Calculated properties

[r2SCAN+rVV10] Rb2HgSnTe4 [I-42m]: bulk modulus K = 20 GPa
[PBEsol+DMFT at 600 K with a fixed double counting] Fe9Co4Si3 [Fm-3m], double counting: fixed, kelvin: 600: proportion of states on the magnetic ions at the poorer edge of the DMFT band gap, defined as 0 if the gap is absent or set by a broad band = 0.0 %
[r2SCAN+rVV10] Cs5SbS4 [P1]: net magnetization = 0.00 μ_B/atom
[r2SCANh] AlGaIn2N4 [I-4]: calculated minimum direct energy gap = 2.02 eV, density = 6.15 g cm⁻³, energy above the convex hull of competing phases = 37 meV atom⁻¹
[PBE0@PBE] GeSiO4(100) slab [Pmn21], 5.5 Å film: calculated direct gap Eg,dir = 5.767 eV
[PBEsol] MoRe3O12 [P4/mmm], Cl substitutional on O (site 4 of 4), 1 in 24 (remark: doubtful: the cell isn't fully relaxed): substitution energy E_sub = 2.55 eV
[r2SCAN] TiBeLi2O4 [C2221]: density = 2.79 g cm⁻³, cohesive energy of the solid = 5.71 eV atom⁻¹
[PBE] sulfamide (O2N2H4S) [Fdd2]: net magnetization = 0.00 μ_B/atom
[r2SCAN] NbLaO4 [I41/a] (remark: without LO-TO splitting): highest-frequency Γ mode without LO–TO splitting = 807 cm^-1 [measured: NbLaO4 (monoclinic fergusonite, C2/c): highest zone-centre phonon 803.4 cm⁻¹ (powder, 300 K, Raman spectroscopy)]
[r2SCAN] Ga2SrSbH2 [P1], no spin: density = 4.65 g cm⁻³, cohesive energy of the solid = 2.89 eV atom⁻¹
[PBEsol] ZrB2 [P6/mmm], on the lattice of TaB2: 300 K lattice-scattering resistivity in the basal plane = 3.105 μΩ cm, c-axis electron-phonon resistivity at 300 K = 4.042 μΩ cm, total EPC strength λ = 0.103, mean free path of electrons at 300 K = 69.92 nm [measured: unstrained ZrB2 (AlB2 type, P6/mmm): resistivity 9.2 μΩ cm (293 K); unstrained ZrB2 (P6/mmm): resistivity 9.2 μΩ cm (298 K)]
[PBEsol] B2 ScCu [Pm-3m]: ω_max(Γ) of the simulation cell = 241.5 cm^-1, Poisson's ratio from the Hill-averaged bulk and shear moduli = 0.307, longitudinal sound speed in the polycrystalline material = 5.357 km s⁻¹, transverse sound velocity vt of the polycrystalline aggregate = 2.827 km s⁻¹, Debye temperature (elastic) = 369.0 K
[PBEsol] NbTaTiC3 [I4mm] (remark: without LO-TO splitting): highest-frequency Γ mode without LO–TO splitting = 700 cm^-1
[HSE06] Cs2Se2 [P-62m]: calculated energy gap = 1.90 eV
[PET-OMAD-S (machine-learned potential)] AlSc3N4 [I4/mmm]: average volume per atom = 10.5 Å³/atom
[r2SCAN+rVV10] Ag3Pt2 [P63/mmc]: spin polarization of the current (negative for minority spin) = 0.0 %, RMS Fermi velocity vF,rms = 7.81 10⁵ m/s, lowest Drude plasma frequency in any crystal direction = 5.90 eV, electron mean free path–resistivity product λρ_0 = 8.9 10⁻¹⁶ Ω m², best-axis ρλ product = 7.6 10⁻¹⁶ Ω m², product of bulk resistivity and mean free path along the least favourable axis = 13.6 10⁻¹⁶ Ω m²